Calculated properties

formula & space group & functional & remark & result & measured \\
\hline
LiCaGaF6 & P-31c & HSE06 & - & calculated smallest valence-to-conduction band separation at the same k-point 9.21 eV; calculated band gap with SOC 9.16 eV & - \\
rock-salt LaN & Fm-3m & r2SCAN+D3 & - & calculated smallest valence-to-conduction band separation at the same k-point 0.15 eV & - \\
Rb2CaZnAs2 & Ibam & HSE06 & - & calculated smallest valence-to-conduction band separation at the same k-point 1.84 eV; calculated band gap with SOC 1.52 eV & - \\
Ac$_{3}$O$_{6}$Tl & #36 & HSE06 & - & calculated smallest valence-to-conduction band separation at the same k-point 3.07 eV; calculated band gap with SOC 2.78 eV & - \\
BaCs$_{2}$O$_{6}$Se$_{2}$ & #166 & HSE06 & - & calculated smallest valence-to-conduction band separation at the same k-point 5.59 eV & - \\
BaCuCrF7 & Cc & HSE06 & - & calculated smallest valence-to-conduction band separation at the same k-point 4.33 eV & - \\
BO$_{4}$Re & #141 & HSE06 & - & calculated smallest valence-to-conduction band separation at the same k-point 1.39 eV; calculated band gap with SOC 0.75 eV & - \\
Sr2LaAgTe4 & P2/m & HSE06 & - & calculated smallest valence-to-conduction band separation at the same k-point 1.58 eV; calculated band gap with SOC 1.15 eV; calculated direct band gap with SOC 1.33 eV & - \\
C$_{16}$H$_{20}$N$_{6}$O$_{8}$Zn & #2 & HSE06 & - & calculated smallest valence-to-conduction band separation at the same k-point 3.17 eV; calculated band gap with SOC 3.11 eV & - \\
C$_{9}$H$_{15}$NO$_{3}$ & #4 & r2SCAN+rVV10 & - & calculated smallest valence-to-conduction band separation at the same k-point 4.66 eV & - \\
PRhTe & #29 & HSE06 & - & calculated smallest valence-to-conduction band separation at the same k-point 1.67 eV; calculated band gap with SOC 1.01 eV; calculated direct band gap with SOC 1.55 eV & - \\
Be$_{2}$Ge$_{2}$PSb$_{3}$ & #5 & r2SCAN+rVV10 & - & calculated smallest valence-to-conduction band separation at the same k-point 0.60 eV & - \\
Pb(NH3)2F2 & C2/m & HSE06 & - & calculated smallest valence-to-conduction band separation at the same k-point 4.78 eV; calculated band gap with SOC 4.03 eV; calculated direct band gap with SOC 4.50 eV & - \\
La$_{2}$O$_{7}$SrY$_{2}$ & #63 & HSE06 & - & calculated smallest valence-to-conduction band separation at the same k-point 5.32 eV; D$_{calc}$ 5.68 g cm⁻³ & - \\
CsTh2(PO4)3 & C2/c & HSE06 & - & calculated smallest valence-to-conduction band separation at the same k-point 6.93 eV; calculated band gap with SOC 6.94 eV; calculated direct band gap with SOC 6.95 eV & - \\
Mn2FeV3(PO4)6 & P1 & r2SCAN+U & - & calculated smallest valence-to-conduction band separation at the same k-point 0.53 eV & - \\
lead metatantalate (PbTa$_{2}$O$_{6}$) & #62 & HSE06 & - & calculated smallest valence-to-conduction band separation at the same k-point 3.97 eV & - \\
C$_{16}$H$_{12}$Cl$_{4}$N$_{2}$O$_{2}$ & #15 & HSE06 & - & calculated smallest valence-to-conduction band separation at the same k-point 2.52 eV; calculated band gap with SOC 2.49 eV & - \\
C$_{7}$H$_{5}$Cl$_{2}$NO$_{2}$ & #19 & HSE06 & - & calculated smallest valence-to-conduction band separation at the same k-point 4.72 eV; calculated band gap with SOC 4.70 eV & - \\
Li2BiPuO6 & R-3 & HSE06 & - & calculated smallest valence-to-conduction band separation at the same k-point 2.11 eV & - \\
C14H20N2NaO2P & Cc & HSE06 & - & calculated smallest valence-to-conduction band separation at the same k-point 3.85 eV; calculated band gap with SOC 3.85 eV & - \\
tin(II) sulfate (SnSO$_{4}$) & #2 & HSE06 & - & calculated smallest valence-to-conduction band separation at the same k-point 4.51 eV; calculated band gap with SOC 4.44 eV; calculated direct band gap with SOC 4.48 eV & - \\
CaAg2S2 & I41/amd & HSE06 & - & calculated smallest valence-to-conduction band separation at the same k-point 2.74 eV & - \\
CuIn$_{5}$Te$_{8}$ & #111 & HSE06 & - & calculated smallest valence-to-conduction band separation at the same k-point 1.08 eV; calculated band gap with SOC 0.85 eV & CuIn5Te8 (alloy, I-42m): band gap = 0.94 eV (UV-vis absorption) \\
C$_{4}$H$_{6}$N$_{6}$O$_{3}$ & #15 & HSE06 & - & calculated smallest valence-to-conduction band separation at the same k-point 3.46 eV; calculated band gap with SOC 3.45 eV & - \\
H$_{3}$KLi$_{2}$O$_{3}$ & #11 & HSE06 & - & calculated smallest valence-to-conduction band separation at the same k-point 6.62 eV; calculated band gap with SOC 6.62 eV & - \\
KTl2CrF6 & Fm-3m & r2SCAN+U & - & calculated smallest valence-to-conduction band separation at the same k-point 3.31 eV; calculated band gap with SOC 3.10 eV & - \\
KRhHF6 & P1 & r2SCAN & - & calculated smallest valence-to-conduction band separation at the same k-point 0.60 eV & - \\
Se$_{2}$Sn$_{3}$Te & #156 & HSE06 & - & calculated smallest valence-to-conduction band separation at the same k-point 0.18 eV & - \\
Al$_{2}$As$_{4}$HgSi & #111 & HSE06 & - & calculated smallest valence-to-conduction band separation at the same k-point 0.96 eV; calculated band gap with SOC 0.68 eV & - \\
RbNdMnTe3 & Cmcm & HSE06 & 4f levels left out & calculated smallest valence-to-conduction band separation at the same k-point 2.22 eV; calculated band gap with SOC 1.88 eV & - \\
BGSe (BaGa$_{4}$Se$_{7}$) & #7 & HSE06 & - & calculated smallest valence-to-conduction band separation at the same k-point 2.56 eV & band gap = 2.64 eV \\